{"formula": "triclinic AlLuIn2Se5S", "sg": "P1", "xc": "GGA-PBEsol", "longitudinal sound speed in the polycrystalline material [km s⁻¹]": 4.187, "v_t (polycrystal) [km s⁻¹]": 2.103, "Debye temperature from elastic wave velocities [K]": 244.4}
{"formula": "orthorhombic Ta2ZrNbSi2", "sg": "Fmm2", "xc": "GGA-PBEsol", "longitudinal sound speed in the polycrystalline material [km s⁻¹]": 5.942, "v_t (polycrystal) [km s⁻¹]": 3.465, "Debye temperature from elastic wave velocities [K]": 449.5}
{"formula": "tetragonal IrTi3", "sg": "P4/mmm", "xc": "HSE", "longitudinal sound speed in the polycrystalline material [km s⁻¹]": 5.610, "v_t (polycrystal) [km s⁻¹]": 2.920, "Debye temperature from elastic wave velocities [K]": 391.4, "observed": "IrTi3 (Pm-3n): Debye temperature 238 K (calorimetric, specific heat)"}
{"formula": "orthorhombic AuPtCoMn", "sg": "Pmmm", "xc": "GGA-PBEsol", "remark": "not the ground state", "longitudinal sound speed in the polycrystalline material [km s⁻¹]": 4.509, "v_t (polycrystal) [km s⁻¹]": 2.397, "Debye temperature from elastic wave velocities [K]": 331.8}
{"formula": "Ta2V4N3", "sg": "C2/m", "xc": "GGA-PBEsol", "longitudinal sound speed in the polycrystalline material [km s⁻¹]": 6.911, "v_t (polycrystal) [km s⁻¹]": 3.787, "Debye temperature from elastic wave velocities [K]": 561.8}
{"formula": "orthorhombic AlGa3P3Sb", "sg": "Amm2", "xc": "GGA-PBEsol", "longitudinal sound speed in the polycrystalline material [km s⁻¹]": 5.610, "v_t (polycrystal) [km s⁻¹]": 3.220, "Debye temperature from elastic wave velocities [K]": 379.2}
{"formula": "orthorhombic CrSr2O3H", "sg": "Immm", "xc": "GGA-PBEsol", "remark": "not the ground state", "longitudinal sound speed in the polycrystalline material [km s⁻¹]": 6.442, "v_t (polycrystal) [km s⁻¹]": 3.723, "Debye temperature from elastic wave velocities [K]": 530.7}
{"formula": "Tl4As3Bi", "sg": "P-43m", "xc": "MACE-MPA-0 (machine-learned potential)", "longitudinal sound speed in the polycrystalline material [km s⁻¹]": 2.236, "v_t (polycrystal) [km s⁻¹]": 0.815, "Debye temperature from elastic wave velocities [K]": 85.03}
{"formula": "monoclinic ZnHgCdMgTe4", "sg": "Pm", "xc": "HSE12", "longitudinal sound speed in the polycrystalline material [km s⁻¹]": 3.353, "v_t (polycrystal) [km s⁻¹]": 1.710, "Debye temperature from elastic wave velocities [K]": 177.7}
{"formula": "HfZn3", "sg": "Pm-3m", "case": "on the lattice of NbZn3", "xc": "PET-OMAD-S (machine-learned potential)", "longitudinal sound speed in the polycrystalline material [km s⁻¹]": 4.405, "v_t (polycrystal) [km s⁻¹]": 2.507, "Debye temperature from elastic wave velocities [K]": 339.6}
{"formula": "orthorhombic MoNbTa", "sg": "Imma", "xc": "GGA-PBEsol", "longitudinal sound speed in the polycrystalline material [km s⁻¹]": 5.216, "v_t (polycrystal) [km s⁻¹]": 2.530, "Debye temperature from elastic wave velocities [K]": 326.8}
{"formula": "MgScCuAg3", "sg": "R3m", "xc": "GGA-PBEsol", "longitudinal sound speed in the polycrystalline material [km s⁻¹]": 4.630, "v_t (polycrystal) [km s⁻¹]": 2.387, "Debye temperature from elastic wave velocities [K]": 306.4}
{"formula": "cubic Pt3Ni", "sg": "Pm-3m", "case": "in the NiCd3 lattice", "xc": "PET-OMat-S (machine-learned potential)", "longitudinal sound speed in the polycrystalline material [km s⁻¹]": 2.352, "v_t (polycrystal) [km s⁻¹]": 1.181, "Debye temperature from elastic wave velocities [K]": 149.9}
{"formula": "cubic InIr7", "sg": "Fm-3m", "case": "in the Pt7In lattice", "xc": "GGA-PBEsol", "longitudinal sound speed in the polycrystalline material [km s⁻¹]": 4.744, "v_t (polycrystal) [km s⁻¹]": 2.714, "Debye temperature from elastic wave velocities [K]": 360.4}
{"formula": "orthorhombic ZnAg2Ca3", "sg": "Cmmm", "xc": "GGA-PBEsol", "longitudinal sound speed in the polycrystalline material [km s⁻¹]": 3.650, "v_t (polycrystal) [km s⁻¹]": 1.856, "Debye temperature from elastic wave velocities [K]": 214.9}
{"formula": "orthorhombic Mg2Ba2Se3S", "sg": "Pmm2", "xc": "GGA-PBEsol", "longitudinal sound speed in the polycrystalline material [km s⁻¹]": 4.143, "v_t (polycrystal) [km s⁻¹]": 2.272, "Debye temperature from elastic wave velocities [K]": 251.2}